non-crystalline Nb2O5-La2O3 (33 mol% La2O3, balance Nb2O5) | r2SCAN+rVV10 (remark: a learned potential made the glass) | vibrational entropy S_vib at 300 K 2.56 k_B per atom | E_ZPE 66.6 meV/atom
ThCr2Si2-type BaRu2As2 [No. 139] | PET-OMAD-S (machine-learned potential) | minimum optical phonon frequency ω_min at the Γ point (imaginary modes negative) 82.07 1/cm | direction-averaged CLTE at 300 K 10.86 ppm/°C | Grüneisen γ(300 K) 1.248 | heat capacity at 300 K under constant pressure 118.45 J/(mol K) | entropy at 298.15 K 175.95 J/(mol K) [measured: heat capacity 120 J/(mol K) (polycrystal, 295 K, PPMS calorimetry)]
PbSi5C6 [C222] | PET-OMAD-S (machine-learned potential) | minimum optical phonon frequency ω_min at the Γ point (imaginary modes negative) 137.2 1/cm | direction-averaged CLTE at 300 K 2.875 ppm/°C | Grüneisen γ(300 K) 0.757 | heat capacity at 300 K under constant pressure 180.8 J/(mol K) | entropy at 298.15 K 139.7 J/(mol K)
Pd5GeP [P4/mmm] | r2SCAN meta-GGA | E above hull 58 meV/atom | cohesive energy 4.42 eV atom⁻¹ | N(E_F) 0.41 per eV per atom | bare Sommerfeld coefficient 6.79 mJ/(mol K²) | theoretical density 10.13 g/cm^3
NiPt [I4/mmm] | r2SCAN meta-GGA | E above hull 51 meV/atom | cohesive energy 5.25 eV atom⁻¹ | N(E_F) 0.83 per eV per atom | bare Sommerfeld coefficient 3.92 mJ/(mol K²) | theoretical density 16.03 g/cm^3 | formation energy per atom including spin-orbit coupling -0.074 eV atom⁻¹ [measured: NiPt (P4/mmm): formation enthalpy -19 kJ/mol (298 K, calorimetry); Pt0.5Ni0.5 (alloy, disordered fcc, Fm-3m): Sommerfeld coefficient 12.81 mJ/(mol K²) (polycrystal, disordered, low-temperature specific heat)]
Mg4CdS5 [No. 36] | r2SCAN, quasi-harmonic to first order, at constant pressure, with the electrons' part, if any | constant-pressure heat capacity C_p at 300 K computed with the r2SCAN functional 222 J/(mol K)
co-substituted Au9In4 (Zn on 4/36 Au sites, Al on 3/16 In sites) | r2SCAN meta-GGA (remark: it fails the test of stability) | reaction volume change ΔV/V_0 (elements → compound) -1.32 % | formation energy -0.200 eV/atom | ΔE vs. competing phases 0.028 eV/atom
BaPt2Ge [Pnma] | r2SCAN meta-GGA | E above hull 10 meV/atom | cohesive energy 5.17 eV atom⁻¹ | N(E_F) 0.43 per eV per atom | bare Sommerfeld coefficient 4.08 mJ/(mol K²) | theoretical density 10.86 g/cm^3 | formation energy per atom including spin-orbit coupling -0.807 eV atom⁻¹
W3VCN [Imm2], +3% biaxial strain in the (010) plane | PBEsol+DMFT | Sommerfeld coefficient γ 6.348 mJ/(mol K²)
Ag3NbTe2S2 [No. 35] | r2SCAN+rVV10 | heat capacity C_v at 50 K 80.0 J/(mol K) | heat capacity C_v at 100 K 134.4 J/(mol K) | heat capacity C_v at 200 K 175.2 J/(mol K) | heat capacity C_v at 298 K 187.2 J/(mol K) | heat capacity C_v at 600 K 196.0 J/(mol K) | heat capacity C_v at 1000 K 198.4 J/(mol K)
CoNi7B4 [No. 35] | PBEsol+DMFT | Sommerfeld coefficient γ 27.56 mJ/(mol K²)
MnCoAs [No. 216] | a learned potential, quasi-harmonic to first order, at constant pressure, without any electrons' part, on a structure that the potential relaxed and DFT didn't | C_p at 300 K (MLIP) 70.2 J/(mol K)
Y4ZnSe2S [No. 10] | r2SCAN meta-GGA | E above hull 24 meV/atom | cohesive energy 4.92 eV atom⁻¹ | N(E_F) 0.33 per eV per atom | bare Sommerfeld coefficient 6.24 mJ/(mol K²) | theoretical density 5.37 g/cm^3
CaMgGe [No. 62] | r2SCAN meta-GGA | 50 K vibrational entropy 6.9 J/(mol K) | 100 K vibrational entropy 29.1 J/(mol K) | 200 K vibrational entropy 68.7 J/(mol K) | 298 K vibrational entropy 95.7 J/(mol K) | 600 K vibrational entropy 146.4 J/(mol K) | 1000 K vibrational entropy 184.2 J/(mol K)
AuPd [No. 59] | GGA-PBEsol | minimum optical phonon frequency ω_min at the Γ point (imaginary modes negative) 75.65 1/cm | direction-averaged CLTE at 300 K 11.37 ppm/°C | Grüneisen γ(300 K) 2.486 | heat capacity at 300 K under constant pressure 50.56 J/(mol K) | entropy at 298.15 K 80.78 J/(mol K)
Y3Ag2Ge4 [No. 12] | r2SCAN meta-GGA | E above hull 61 meV/atom | cohesive energy 4.38 eV atom⁻¹ | N(E_F) 0.31 per eV per atom | bare Sommerfeld coefficient 6.66 mJ/(mol K²) | theoretical density 6.72 g/cm^3